compound, space group, system, method, remark, result, experimental value
Sc₃RuRh₂Ge₃, "Amm2, orthorhombic", -, r2SCAN, -, reflectance trough wavelength 520 nm; reflectance at the dip 44 %, -
cubic scandia, "Ia3̄, cubic", nearest-neighbor Mg_{Sc}–N_{O} pair, HSE06, Mg_Sc–N_O(+4) can rearrange into a lower defect; the host may rearrange around Mg_Sc–N_O(+4); shallow levels aren't counted, q_max (most positive stable charge) 4 e, -
monoclinic indium vanadate, "C2/m, monoclinic", -, r2SCAN, -, lattice parameter a 10.30 angstrom; lattice parameter b 9.429 angstrom; c-axis lattice parameter 7.058 angstrom; ρ 4.603 g/cm³; avg. NN distance rNN 1.769 angstrom; β (conventional cell) 104.8 degrees, "a = 10.271, b = 9.403, c = 7.038 Å (powder X-ray diffraction, on the paper's own axes); InVO4 (phase not stated): density = 4.61 g/cm³ (crystalline phase)"
CsRbGa2I8, R-3, -, r²SCAN+rVV10, -, heat of formation -1.0 eV atom⁻¹, -
La₅Mg₄Sn, "P4/mmm, tetragonal", -, r2SCAN, elastically unstable, ρ 4.80 g/cm³, -
TiCrMnC, "P4/nmm, tetragonal", "double counting: fixed, bands: r2scan, kelvin: 600", "r²SCAN+DMFT at 600 K with a fixed double counting, paramagnetic", -, "paramagnetic DMFT band gap 0.0 eV; maximum persistent local moment μ_loc (one Cartesian component, paramagnetic DMFT) 0.85 μB; largest DMFT instantaneous on-site magnetic moment (z component) 2.20 μB", -
Ba₂AuZn₇, "P4̄m2, tetragonal", -, r2SCAN, -, heat of formation -0.3 eV atom⁻¹, -
AlMoN₂, "P3̄m1, trigonal", -, SCAN, doubtful: it includes the strain energy of another functional's geometry, heat of formation -0.9 eV atom⁻¹, -